DFT results

| Compound | Symmetry | Case | Functional | Volume per atom [Å³/atom] | observed |
|---|---|---|---|---|---|
| Sn5SSe3Te | I4mm | - | DFT (PBEsol) | 27.0 | - |
| Fr2PdPo2 | Immm | - | r2SCAN+rVV10 | 41.7 | - |
| C15 CePt2 | - | - | DFT (r2SCAN) | 19.5 | - |
| Ni4Pt5 | I4/mmm | - | DFT (r2SCAN) | 13.6 | - |
| Bi3In5S12 | Ia-3d | - | r2SCAN+rVV10 | 24.3 | - |
| In2O3 (indium(III) oxide) | P63/mmc | at 2 GPa | mBEEF | 13.4 | In2O3 (R-3c) at ambient pressure: volume 12.61 Å³/atom (diffraction) |
| AuAs | Cmcm | - | r2SCAN+D4 | 21.3 | - |
| face-centered cubic nickel | - | - | DFT (r2SCAN) | 10.5 | volume 10.94 Å³/atom (293 K, diffraction) |